{"compound": "tetragonal Na₂Li₄S₃", "space_group": "I4/mmm", "method": "vdW-DF3-opt2", "volume [Å³/atom]": 16.5}
{"compound": "hexagonal PtSn", "system": "under biaxial strain of -3.6% in the (0001) plane", "method": "GGA-PBEsol", "volume [Å³/atom]": 19.2, "experimental value": "unstrained PtSn (P63/mmc): volume = 19.91 Å³/atom (diffraction)"}
{"compound": "hexagonal Lu₅Ir₃", "space_group": "P6₃/mcm", "method": "GGA-PBE", "volume [Å³/atom]": 22.0}
{"compound": "Li5Fe4O9", "space_group": "P1", "method": "r²SCAN+U", "volume [Å³/atom]": 10.9}
{"compound": "Mg2Cu3Si", "space_group": "R-3m", "method": "GGA-PBE", "volume [Å³/atom]": 14.4}
{"compound": "tetragonal AcPdAlSi₂", "space_group": "I4mm", "method": "r²SCAN", "volume [Å³/atom]": 20.1}
{"compound": "spinel cadmium aluminum oxide", "space_group": "Fd3̄m", "method": "HSE", "volume [Å³/atom]": 10.5}
{"compound": "monoclinic SrCuMnAsO₆", "space_group": "C2", "method": "r²SCAN", "volume [Å³/atom]": 13.0}